* Ba3ScAs3 (P21/c): r²SCAN+rVV10 shifted to the HSE06 gap 589 nm refractive index along an indicatrix axis inclined at 41° to a 3.27, refractive index nb at 589 nm 3.52, n(589 nm) at 48° from c 3.74
* Ca2CoIn8 (P4/mmm): r²SCAN 3d orbital population per Co atom (occupied states) 8.0, centroid of the occupied Co 3d PDOS (EF = 0) -1.42 eV, 5s orbital population per In atom (occupied states) 1.2, centroid of the occupied In 5s PDOS (EF = 0) -5.35 eV, 5p orbital population per In atom (occupied states) 2.2, centroid of the occupied In 5p PDOS (EF = 0) -2.96 eV
* Sr3CaGa2 (Immm): r²SCAN elastic shear modulus 10.8 GPa, Young modulus 28.0 GPa, transverse contraction ratio 0.29, theoretical density 3.41 g/cc, bulk modulus under hydrostatic loading 21.9 GPa, universal elastic anisotropy index 0.27
* LiCo4AlO8 (F-43m), temperature: 300, grain: 20, mass of: Li, mass: 28.0: Boltzmann equation in r²SCAN+U, with Li's mass set to 28 directionally averaged κL (300 K, 20 nm grains, r²SCAN+U phonon BTE, one element's mass modified) 8.65 W/(m·K)
* Ni7Cu2 (P-31m), (11-20) surface, 4.3 Å film: LDA electronic density of states near the Fermi level (within about 0.2 eV) 1.817 states/eV per atom, spin polarization near the Fermi level -73.40 %, largest local spin magnetic moment μ_spin 0.668 μB
* C12H13CdNO6S2 (P21): r²SCAN+rVV10 effective hole mass for density of states calculations 3.2 mₑ, valence band effective density of states Nv at 300 K 1.4e+20 cm⁻³, energy offset between the first and second valence bands 0.00 eV
* Cr4Ir3Rh (I4/mmm): PBEsol electronic density of states near the Fermi level (within about 0.4 eV) 1.069 states/eV per atom, polycrystalline shear modulus in the Voigt-Reuss-Hill approximation 188.8 GPa, E_VRH 474.7 GPa, highest Γ-point phonon frequency of the simulation cell 243.0 cm-1, Poisson's ratio (Hill) 0.257, polycrystalline longitudinal sound velocity 6.297 km s⁻¹
* Re3As7 (Im-3m), Sn substituting for As (next to 1 As and 3 Re), 1 in 28: LDA electronic density of states near the Fermi level (within about 0.4 eV) 0.413 states/eV per atom
* cotunnite-type tin dichloride: r²SCAN+rVV10 E_form -1.2 eV per atom [measured: formation enthalpy -325.1 kJ/mol (298 K)]
* LaRu2RhB2 (Cmmm), gap: HSE06: Meep, on r²SCAN mask's best-focus shift between two pitches 5.6 nm, contrast of the reticle's dense line/space pattern 96.0 %
* Hf6ON2 (P-31m): r²SCAN E_form -1.5 eV per atom
* Y2Rh3IrP4 (P-4m2): r²SCAN average QTAIM atomic volume of Y 14.3 Å³, average QTAIM atomic volume of Rh 16.6 Å³, average QTAIM atomic volume of Ir 19.4 Å³, average QTAIM atomic volume of P 15.2 Å³
* BaIrIn4 (Pmma), n-type carriers: HSE06 + SOC S (900 K, doping 1e+18 cm⁻³) 13 uV/K, S (900 K, doping 1e+19 cm⁻³) 13 uV/K, S (900 K, doping 1e+20 cm⁻³) 13 uV/K, S (900 K, doping 1e+21 cm⁻³) 14 uV/K
* AlB2-type chromium diboride (P6/mmm), (10-11)-oriented surface, B-terminated, with Cr beneath: r²SCAN surface energy 2.1 J/m2
* Y4N2Te3 (C2/m): r²SCAN + SOC spin splitting ΔEVB 0.00 meV, linear-in-k valence-band spin-splitting parameter 0.00 eV Å, spin-splitting energy ΔE (CB) 0.00 meV, conduction band spin splitting parameter αc 0.00 eV Å
* Ni5Ir (Cmmm): r²SCAN E_form 0.0 eV per atom
* La3ScGe3 (P21/c): PET-MAD, harmonic, on a structure that the potential relaxed and DFT didn't lowest zone-center optical phonon frequency (MLIP, imaginary shown as negative) 42 cm-1, MLIP highest zone-center phonon frequency without the non-analytical correction 225 cm-1, lowest vibrational wavenumber among modes that double the unit cell (machine-learned force field, negative when imaginary) 25 cm-1, frequency of the most unstable phonon mode with a machine-learned interatomic potential (negative, or 0 if all modes are stable) 0 cm-1, upper limit of the phonon spectrum predicted by an ML potential 226 cm-1, ⟨ωph⟩ (ML potential) 118 cm-1
* disilver dichromate (P-1): r²SCAN average volume per atom 13 Å^3/atom [measured: volume 13.74 Å³/atom (diffraction)]
* CsRb3Ba4As2Sb2 (I4mm): RS-DDH calculated electronic band gap 1.5 eV
* Ag8ZnAl4 (C2/m): r²SCAN imaginary part of the interband dielectric function at 3 eV 8.4, imaginary part of the interband dielectric function at 5 eV 3.8
* TaNb3Mn4 (P4/mmm): r²SCAN (remark: metallic, and in good metals electrons carry most of the heat) B/G ratio 2.13, P-wave velocity VP 6.24 km s⁻¹, transverse elastic wave velocity vt 3.35 km s⁻¹, vm 3.74 km s⁻¹, Debye characteristic temperature 460 K, theoretical minimum κL 1.2 W/(m·K)
* Ba2SrY2Cu2PtO10 (C2/m): r²SCAN+U calculated electronic band gap 1.9 eV
* BaSiF6 (R-3m), (01-12) surface, ending in half a plane of F over 2 F and BaSi, from the bulk band edges: HSE06 surface IP 10.3 eV
* TiN(001) coating on rock salt-structured VN(110): r²SCAN+rVV10 interfacial work of separation 2.25 J/m2, work of adhesion (lesser of the work of separation and twice the metal surface energy) 2.25 J/m2, contact angle θ 74.9 degrees, interlayer distance at the interface 1.94 Å